Calculated properties

[DFT-r2SCAN] TlAgTe (Pnma, #62): electronic dielectric constant = 15.33
[DFT-r2SCAN] manganese germanium diphosphide chalcopyrite: magnetization M = 0.00 Bohr magnetons per atom
[DFT-r2SCAN] SrTi(PO4)2 (C2/m, #12): density = 3.48 g/cm³, E_hull (compound itself excluded from the hull) = -7 meV per atom, cohesive energy per atom = 5.95 eV/atom [experiment: SrTi(PO4)2 (C2/c): density 3.492 g/cm³ (single crystal, 298 K, X-ray density, single-crystal X-ray diffraction)]
[DFT-PBEsol] stishovite (SiO2) (P42/mnm), -1.2% uniaxial strain along [110]: lowest optical phonon frequency at Γ (imaginary shown as negative) = 214.2 1/cm, κ_l,avg (300 K) = 92.06 W/(m K), lattice thermal conductivity κ_⊥ (normal to c) at 300 K = 74.97 W/(m K), κ_L along the c axis at 300 K = 126.2 W/(m K), directionally averaged lattice thermal conductivity at 300 K without isotope scattering = 94.30 W/(m K) [experiment: unstrained SiO2 (P42/mnm): thermal conductivity 80 W/(m K) (single crystal, 295 K, time-domain thermoreflectance)]
[DFT-r2SCAN] YbCuSb2 (P4/nmm, #129): E_form = -0.62 eV/atom
[DFT-r2SCAN] ZnReN2 (P63/mmc, #194): average volume per atom = 10.7 Å3/atom
[r2SCAN+rVV10] Mn2TiS6 (P-3m1, #164): m_h* along the heaviest direction = 1.56 m_e, energy separation between the highest and second-highest valence bands at the VBM k-point = 0.27 eV, minimum energy separation to the next conduction band for states near the CBM = 0.30 eV, smallest energy separation to the next band among states near the valence band maximum = 0.00 eV
[PET-OMAD-S (machine-learned potential)] ordered BeTe0.75S0.25 (P-43m, #215): polycrystalline transverse sound velocity = 2.983 km s⁻¹, Debye temperature Θ_D from the average sound velocity = 362.6 K
[r2SCAN+rVV10] InGeAsSe (P-3m1, #164): density = 5.31 g/cm³, cohesive energy per atom = 3.43 eV/atom
[DFT-r2SCAN] CaCoGe (Pnma, #62), transition: Néel: magnetic energy difference E_disordered − E_ordered = 45 meV per spin, local magnetic moment ratio m_disordered/m_ordered = 101 %, pressure change on spin disordering = 0.5 GPa
[optB88-vdW] antifluorite disodium oxide: calculated smallest valence-to-conduction band gap at the same k-point = 2.096 eV
[DFT-r2SCAN] CsRbH2 (P4/mmm): calculated band gap = 3.03 eV
[a fit to the RPA's screening (on r2SCAN's bands)] K2Be3SiAs4 (Cm): reciprocal screening length = 1.21 Å⁻¹
[r2SCAN+SOC] rock-salt HfC (Fm-3m), (001) surface, 7.0 Å film: calculated band gap = 0.00 eV
[DFT-PBEsol] InAl2N2Sb (I-4m2, #119): E_form = -0.23 eV/atom
[DFT-PBEsol] ordered Cs4NBr0.5Cl0.5 (F-43m, #216): average volume per atom = 63.9 Å3/atom
[HSE06@PBE] ordered Al2S1.5Se1.5 (P2/m, #10), ε_[100] = +0.75%, uniaxial: calculated smallest valence-to-conduction band gap at the same k-point = 1.386 eV
[DFT-HSE06] Cs3AlH4I2 (C2, #5): calculated band gap = 5.07 eV
[DFT-r2SCAN] NaCuFe2Se4 (Cm, #8): average volume per atom = 24.6 Å3/atom
[DFT-r2SCAN] yttrium oxysulphide (P63/mmc, #194): magnetization M = 0.00 Bohr magnetons per atom
[DFT-PBEsol] zinc-blende ZnSe, -1% (001) biaxial strain: aggregate compressional wave velocity V_P = 4.435 km s⁻¹, polycrystalline transverse sound velocity = 2.300 km s⁻¹, Debye temperature Θ_D from the average sound velocity = 273.1 K [experiment: unstrained ZnSe (F-43m): longitudinal speed of sound 4.58 km/s, transverse speed of sound 2.46 km/s; unstrained ZnSe (cubic, F-43m): Debye temperature 273 K (300 K)]
[DFT-r2SCAN] W2Co2NiSi (Cmcm): incompressibility = 273 GPa
[PET-OMat-S (machine-learned potential)] Hf2MoTiN4 (I4/mmm, #139): Voigt–Reuss–Hill shear modulus = 110.1 GPa, Young's modulus E in the Hill approximation = 291.1 GPa, stiffness matrix element C11 = 528.6 GPa, stiffness matrix element C12 = 140.4 GPa, stiffness matrix element C13 = 132.7 GPa, stiffness matrix element C33 = 582.6 GPa
[r2SCAN+rVV10] CsLiWBr6 (Pmmm, #47): magnetization M = 0.00 Bohr magnetons per atom
[DFT-PBEsol] CaEuSnCl6 (P3m1, #156): Hubbard-I promotion energy of an f electron into empty conduction states = 3.3 eV
[DFT-r2SCAN] Mo3Ir (Pm-3n, #223): magnetization M = 0.00 Bohr magnetons per atom
[DFT-PBEsol] PdS (P42/mmc) (remark: without LO-TO splitting): highest-frequency Γ mode without LO–TO splitting = 415 1/cm [experiment: PdS (tetragonal PdS, P42/m): highest zone-centre phonon 400.1 cm⁻¹ (ceramic, 10 K, Raman scattering)]
[r2SCAN+rVV10] gallium sesquisulfide (Imm2, #44): E_form = -0.81 eV/atom [experiment: Ga2S3 (Cc): formation enthalpy -516.3 kJ/mol, or -1.07 eV/atom (298 K)]
[r2SCAN+U] Cr2VO5 (C2/c, #15): average volume per atom = 9.7 Å3/atom
[DFT-PBEsol] CoTi2 (Fm-3m, #225): lowest optical phonon frequency at Γ (imaginary shown as negative) = 246.2 1/cm
[DFT-r2SCAN] VMoCSi (P3m1): average volume per atom = 11.9 Å3/atom
[r2SCANh] TCP (R-3m, #166): calculated minimum direct band gap = 7.34 eV, density = 3.50 g/cm³ [experiment: density 3.452 g/cm³ (γ (tuite structure), synthetic, X-ray density, powder X-ray diffraction)]